Calculations on CoMnSrP2 (space group I-4m2, tetragonal) with r2SCAN yield a volume per atom of 16.5 Å³/atom. Calculations on high-temperature Ru2Ge3 with optB88-vdW yield a volume per atom of 15.7 Å³/atom. When it is measured, the volume is 14.76 Å³/atom (diffraction). With r2SCAN, we obtain for AsTeS2 (space group P1, triclinic) a volume per atom of 32.5 Å³/atom. Calculations on BaHgSe2 (space group Pmc21) with r2SCAN-L yield a volume per atom of 31.8 Å³/atom. In the lab, it shows a volume of 30.76 Å³/atom (153 K, diffraction).